Within r2SCAN, NiIrZn2 (P4/mmm, tetragonal) is found to have a cell volume per atom of 12.7 A^3/atom. Within r2SCAN+D3(BJ), CdZn3O4 (P3m1) is found to have a cell volume per atom of 12.7 A^3/atom. Within r2SCAN, Ta6VMn5 (Cmmm, orthorhombic) is found to have a cell volume per atom of 14.4 A^3/atom. K2TiSi6O15 (Cc) was studied in r2SCAN, where its cell volume per atom equals 13.8 A^3/atom. Measurements on it find a volume of 13.73 Å³/atom (diffraction). boron selenide (B2Se3) (Cmc2_1, orthorhombic) was studied in MACE-MPA-0 (machine-learned potential), where its cell volume per atom equals 18.4 A^3/atom. Within optB86b-vdW, gold(I) iodide (AuI) (P4_2/ncm, tetragonal) is found to have a cell volume per atom of 31.9 A^3/atom. Experimentally, it has a volume of 32.48 Å³/atom (diffraction). HfPd4Al5 (P4/mmm, tetragonal) was studied in r2SCAN, where its cell volume per atom equals 15.1 A^3/atom. SrAg2S2 (I4/mmm, tetragonal) was studied in r2SCAN, where its cell volume per atom equals 21.4 A^3/atom. Within r2SCAN, ZrRhGa (P6_3/mmc, hexagonal) is found to have a cell volume per atom of 16.4 A^3/atom. Sr3Mg4In2 (C2/m, monoclinic) was studied in r2SCAN, where its cell volume per atom equals 31.3 A^3/atom. Within r2SCAN, Na3Mn3USe8 (R-3m, rhombohedral) is found to have a cell volume per atom of 23.7 A^3/atom. Rb2CdPd3F12 (C2/m) was studied in r2SCAN, where its cell volume per atom equals 17.2 A^3/atom. MoAsP (Pmc21) (1 + 1 superlattice) was studied in PBEsol, where its cell volume per atom equals 15.5 A^3/atom. ordered LaRu2Si0.5Ge1.5N (Amm2, orthorhombic) was studied in PET-OMat-S (machine-learned potential), where its cell volume per atom equals 17.3 A^3/atom. Within MACE-MPA-0 (machine-learned potential), PdIn2 (I4/mcm, tetragonal) (+0.8% biaxial strain in the (100) plane) is found to have a cell volume per atom of 21.3 A^3/atom. Within r2SCAN+rVV10, Y4SnTe3 (Cmmm, orthorhombic) is found to have a cell volume per atom of 29.4 A^3/atom. Within r2SCAN+U, Cu2Co3O5 (P3m1) is found to have a cell volume per atom of 10.2 A^3/atom. C13H15NO4 (P-1, triclinic) was studied in r2SCAN+rVV10, where its cell volume per atom equals 8.8 A^3/atom. Within r2SCAN, a randomly substituted solid solution of Ni0.25Pd0.75Si (Pnma, orthorhombic) is found to have a cell volume per atom of 14.1 A^3/atom. Sc4AsSb2Bi (P2/m, monoclinic) (-1.2% biaxial strain in the (001) plane) was studied in HSE06, where its cell volume per atom equals 24.1 A^3/atom. ordered Hg0.75Zn0.25S (Pmn2_1, orthorhombic) was studied in r2SCAN+rVV10, where its cell volume per atom equals 23.8 A^3/atom. Within r2SCAN, Na2Li2CaP2 (R-3m, rhombohedral) is found to have a cell volume per atom of 19.5 A^3/atom. ordered Mg0.5Cd0.5Se (P3m1, trigonal) was studied in LDA, where its cell volume per atom equals 26.8 A^3/atom. Within r2SCAN, magnesium orthostannate (Mg2SnO4) (Cmc2_1, orthorhombic) is found to have a cell volume per atom of 10.6 A^3/atom. Within HSE06+D3, Sb4As2TeS3 (Cm) (-1.6% uniaxial strain along [010]) is found to have a cell volume per atom of 25.6 A^3/atom. Within HISS, Ca2VO3 (Immm) (-1.6% uniaxial strain along [010]) is found to have a cell volume per atom of 12.2 A^3/atom. Within PBEsol, Pt3AuZn4 (P4/mmm, tetragonal) is found to have a cell volume per atom of 14.3 A^3/atom. Within MACE-MPA-0 (machine-learned potential), AgInSe2 (R-3m) (-0.75% biaxial strain in the (11-20) plane) is found to have a cell volume per atom of 22.9 A^3/atom. Experiment gives unstrained AgInSe2 (I-42d) a volume of 27.27 Å³/atom (diffraction). W3Mo4 (Fmm2, orthorhombic) (at 2 GPa) was studied in r2SCAN, where its cell volume per atom equals 15.7 A^3/atom. ordered ZnS0.5Se0.5 (I-42d, tetragonal) (+0.5% biaxial strain in the (110) plane) was studied in HSE06, where its cell volume per atom equals 21.6 A^3/atom. Sc3ZrS4 (P2/c, monoclinic) was studied in r2SCAN, where its cell volume per atom equals 17.7 A^3/atom. Within r2SCAN, Ca4Zn (I4/mmm, tetragonal) is found to have a cell volume per atom of 35.2 A^3/atom.